{"formula": "Ba2Sc2O5", "sg": "P4/mmm", "xc": "DFT-r2SCAN", "elastic shear modulus [GPa]": 50.5, "elastic modulus [GPa]": 132, "Poisson's ratio ν": 0.31, "volumetric mass density [g/cm^3]": 5.23, "bulk modulus B [GPa]": 114, "universal anisotropy index A^U": 1.8}
{"formula": "MnAu6Zn8", "sg": "R-3", "xc": "DFT-r2SCAN", "elastic shear modulus [GPa]": 22.1, "elastic modulus [GPa]": 62.2, "Poisson's ratio ν": 0.40, "volumetric mass density [g/cm^3]": 11.2, "bulk modulus B [GPa]": 108, "universal anisotropy index A^U": 1.3}
{"formula": "Pt3CuGa", "sg": "C2/c", "xc": "DFT-r2SCAN", "elastic shear modulus [GPa]": 45.6, "elastic modulus [GPa]": 128, "Poisson's ratio ν": 0.40, "volumetric mass density [g/cm^3]": 16.7, "bulk modulus B [GPa]": 213, "universal anisotropy index A^U": 9.2}
{"formula": "AgNiGaF6", "sg": "P-31c", "xc": "r2SCAN+U", "elastic shear modulus [GPa]": 18.7, "elastic modulus [GPa]": 50.8, "Poisson's ratio ν": 0.36, "volumetric mass density [g/cm^3]": 4.79, "bulk modulus B [GPa]": 51.7, "universal anisotropy index A^U": 1.3}
{"formula": "yttrium metaborate", "sg": "Ibam", "xc": "DFT-r2SCAN", "elastic shear modulus [GPa]": 64.0, "elastic modulus [GPa]": 169, "Poisson's ratio ν": 0.32, "volumetric mass density [g/cm^3]": 3.69, "bulk modulus B [GPa]": 149, "universal anisotropy index A^U": 1.7}
{"formula": "zircon-type cerium vanadate", "xc": "r2SCAN+U", "elastic shear modulus [GPa]": 37.3, "elastic modulus [GPa]": 101, "Poisson's ratio ν": 0.35, "volumetric mass density [g/cm^3]": 4.76, "bulk modulus B [GPa]": 110, "universal anisotropy index A^U": 5.8, "observed": "density 4730 kg/m³ (295 K), bulk modulus 125 GPa (zircon, powder, 300 K, high-pressure synchrotron XRD)"}
{"formula": "K24Ag7MgF48", "sg": "P-1", "xc": "DFT-r2SCAN", "elastic shear modulus [GPa]": 14, "elastic modulus [GPa]": 37}
{"formula": "cubic cadmium peroxide", "xc": "DFT-r2SCAN", "elastic shear modulus [GPa]": 39.4, "elastic modulus [GPa]": 107, "Poisson's ratio ν": 0.36, "volumetric mass density [g/cm^3]": 6.39, "bulk modulus B [GPa]": 126, "universal anisotropy index A^U": 0.08}
{"formula": "BaAgAl2Sn", "sg": "I4mm", "xc": "DFT-r2SCAN", "elastic shear modulus [GPa]": 30.3, "elastic modulus [GPa]": 76.4, "Poisson's ratio ν": 0.26, "volumetric mass density [g/cm^3]": 5.55, "bulk modulus B [GPa]": 53.3, "universal anisotropy index A^U": 0.36}
{"formula": "Sr2Rh4IrSn3", "sg": "P-4m2", "xc": "DFT-r2SCAN", "elastic shear modulus [GPa]": 35.7, "elastic modulus [GPa]": 96.6, "Poisson's ratio ν": 0.35, "volumetric mass density [g/cm^3]": 8.86, "bulk modulus B [GPa]": 109, "universal anisotropy index A^U": 0.07}
{"formula": "Th2Co2In", "sg": "Cmmm", "xc": "r2SCAN+rVV10", "elastic shear modulus [GPa]": 37, "elastic modulus [GPa]": 99}
{"formula": "VNi9Ga2", "sg": "P4/mmm", "xc": "DFT-r2SCAN", "elastic shear modulus [GPa]": 99.5, "elastic modulus [GPa]": 259, "Poisson's ratio ν": 0.30, "volumetric mass density [g/cm^3]": 9.07, "bulk modulus B [GPa]": 216, "universal anisotropy index A^U": 0.83}
{"formula": "Li2MgSe2", "sg": "R3m", "xc": "r2SCAN+rVV10", "elastic shear modulus [GPa]": 20, "elastic modulus [GPa]": 53}
{"formula": "C26H22N4O2", "sg": "P-1", "xc": "r2SCAN+rVV10", "elastic shear modulus [GPa]": 5.1, "elastic modulus [GPa]": 13.6, "Poisson's ratio ν": 0.33, "volumetric mass density [g/cm^3]": 1.41, "bulk modulus B [GPa]": 11.9, "universal anisotropy index A^U": 6.1}
{"formula": "YRhPdGe2", "sg": "P4/nmm", "xc": "DFT-r2SCAN", "elastic shear modulus [GPa]": 41.5, "elastic modulus [GPa]": 113, "Poisson's ratio ν": 0.36, "volumetric mass density [g/cm^3]": 8.24, "bulk modulus B [GPa]": 139, "universal anisotropy index A^U": 0.48}
{"formula": "potassium aluminate", "sg": "Fd-3m", "xc": "DFT-r2SCAN", "elastic shear modulus [GPa]": 41.0, "elastic modulus [GPa]": 108, "Poisson's ratio ν": 0.32, "volumetric mass density [g/cm^3]": 2.56, "bulk modulus B [GPa]": 99.5, "universal anisotropy index A^U": 3.8}
{"formula": "Sr2CuAgN", "sg": "P4/mmm", "xc": "DFT-r2SCAN", "elastic shear modulus [GPa]": 31.2, "elastic modulus [GPa]": 79.6, "Poisson's ratio ν": 0.27, "volumetric mass density [g/cm^3]": 5.51, "bulk modulus B [GPa]": 57.8, "universal anisotropy index A^U": 0.70}
{"formula": "vanadium borate", "sg": "P21/m", "xc": "r2SCAN+U", "elastic shear modulus [GPa]": 75.6, "elastic modulus [GPa]": 198, "Poisson's ratio ν": 0.31, "volumetric mass density [g/cm^3]": 3.85, "bulk modulus B [GPa]": 172, "universal anisotropy index A^U": 2.2}
{"formula": "CoGa2Al6", "sg": "P-62m", "xc": "DFT-r2SCAN", "elastic shear modulus [GPa]": 43.0, "elastic modulus [GPa]": 111, "Poisson's ratio ν": 0.29, "volumetric mass density [g/cm^3]": 4.25, "bulk modulus B [GPa]": 83.1, "universal anisotropy index A^U": 0.66}
{"formula": "Zr5NbRh4", "sg": "P4/mmm", "xc": "DFT-r2SCAN", "elastic shear modulus [GPa]": 34.1, "elastic modulus [GPa]": 95.5, "Poisson's ratio ν": 0.40, "volumetric mass density [g/cm^3]": 8.79, "bulk modulus B [GPa]": 162, "universal anisotropy index A^U": 2.6}
{"formula": "Ir2PdAl3", "sg": "P4/mmm", "xc": "DFT-r2SCAN", "elastic shear modulus [GPa]": 107, "elastic modulus [GPa]": 276, "Poisson's ratio ν": 0.29, "volumetric mass density [g/cm^3]": 11.5, "bulk modulus B [GPa]": 214, "universal anisotropy index A^U": 0.53}
{"formula": "HfTa3Ni3Al5", "sg": "Cm", "xc": "DFT-r2SCAN", "elastic shear modulus [GPa]": 117, "elastic modulus [GPa]": 288}
{"formula": "HfTiAl", "sg": "P63/mmc", "xc": "DFT-r2SCAN", "elastic shear modulus [GPa]": 77, "elastic modulus [GPa]": 191}
{"formula": "HgCd2", "sg": "I4/mmm", "xc": "DFT-r2SCAN", "elastic shear modulus [GPa]": 12, "elastic modulus [GPa]": 33}